DFT results

[SCAN] trigonal Ti2NbAl9 (space group P-3m1) (remark: doubtful: it includes the strain energy of another functional's geometry): ΔHf = -0.37 eV atom⁻¹
[r2SCAN+rVV10] monoclinic Nb2PtSe4S2 (space group C2/m): ΔHf = -0.87 eV atom⁻¹
[HSE06] cubic AlPdNiIn (space group F-43m): ΔHf = -0.57 eV atom⁻¹
[r2SCAN+U] orthorhombic Na2GaMoF8 (space group Cmmm): ΔHf = -2.92 eV atom⁻¹
[HSE06] orthorhombic Ba3CaTe2Se2 (space group Imm2): ΔHf = -2.07 eV atom⁻¹
[r2SCAN] rhombohedral Li2CdGeBr6 (space group R3): ΔHf = -1.26 eV atom⁻¹
[HSE06] cubic CuPbBi (space group F-43m): ΔHf = 0.07 eV atom⁻¹
[r2SCAN] orthorhombic AlOF (space group Pnma): ΔHf = -3.52 eV atom⁻¹
[r2SCAN+rVV10] rhombohedral LiMn3Br8 (space group R-3m): ΔHf = -1.21 eV atom⁻¹
[r2SCAN+rVV10] In2TeS5 (space group P1): ΔHf = -0.37 eV atom⁻¹
[r2SCAN] ScZrRu2 (space group Fm-3m): ΔHf = -0.71 eV atom⁻¹
[r2SCAN] TiRuO4 (space group P2/c): ΔHf = -2.10 eV atom⁻¹
[r2SCAN] monoclinic LaGa2AlS6 (space group C2/c): ΔHf = -1.28 eV atom⁻¹
[r2SCAN] tetragonal PdPuOTe2 (space group P4/nmm): ΔHf = -1.63 eV atom⁻¹
[PET-MAD-S 1.6 (machine-learned potential)] hexagonal BiTe (space group P63/mmc): ΔHf = 0.10 eV atom⁻¹ [observed: BiTe (P-3m1): formation enthalpy -34 kJ/mol (298 K, EMF of concentration cells)]
[r2SCAN+rVV10] monoclinic CsAg2LaCl6 (space group C2/c): ΔHf = -1.77 eV atom⁻¹
[r2SCAN] tetragonal NpAm4O10 (space group I4/mmm): ΔHf = -3.23 eV atom⁻¹
[r2SCAN] BaCu3O4 (space group Cmmm): ΔHf = -1.31 eV atom⁻¹
[r2SCAN] Zn2Si2AsP3 (space group C2): ΔHf = -0.37 eV atom⁻¹
[r2SCAN] Al2Ti5N3 (space group R-3m): ΔHf = -1.42 eV atom⁻¹
[r2SCAN] monoclinic Co6C9H14Se6 (space group Cm): ΔHf = -0.16 eV atom⁻¹
[r2SCAN] rock-salt MgSe (space group Fm-3m): ΔHf = -1.46 eV atom⁻¹ [observed: formation enthalpy -1.41 eV/atom (NaCl type (B1), 298 K)]
[r2SCAN] monoclinic Pd8SiAs2 (space group C2/m): ΔHf = -0.44 eV atom⁻¹
[r2SCAN+rVV10] orthorhombic Sr3GeO4(O2) (space group Cmc21): ΔHf = -2.55 eV atom⁻¹